* Heusler Ni₂VAl, double counting: fixed, kelvin: 600: PBEsol+DMFT at 600 K with a fixed double counting, paramagnetic charge gap of the paramagnetic DMFT solution 0.0 eV, mass enhancement m*/m from DFT+DMFT 1.40, linear specific-heat coefficient γ (DMFT, per f.u.) 11.0 mJ/(mol K²), largest persistent on-site moment along one axis in the paramagnetic DMFT solution 0.50 μB, largest equal-time local moment ⟨m_z²⟩^(1/2) from dynamical mean-field theory (DMFT) 1.95 μB [experimental value: Ni2VAl (Heusler, Fm-3m): band gap 0 eV (a metal, no gap), Sommerfeld coefficient 14.168 mJ/(mol K²)]
* cubic SrVO3 (Pm-3m), double counting: following, bands: pbesol, kelvin: 600: PBEsol+DMFT at 600 K, paramagnetic charge gap of the paramagnetic DMFT solution 0.0 eV, mass enhancement m*/m from DFT+DMFT 1.65, linear specific-heat coefficient γ (DMFT, per f.u.) 7.8 mJ/(mol K²), largest persistent on-site moment along one axis in the paramagnetic DMFT solution 0.39 μB, largest equal-time local moment ⟨m_z²⟩^(1/2) from dynamical mean-field theory (DMFT) 1.58 μB [experimental value: SrVO3 (Pm-3m): Sommerfeld coefficient 8.2 mJ/(mol K²) (from about 0.5 to 20 K, by heat-pulse calorimetry, on a polycrystal)]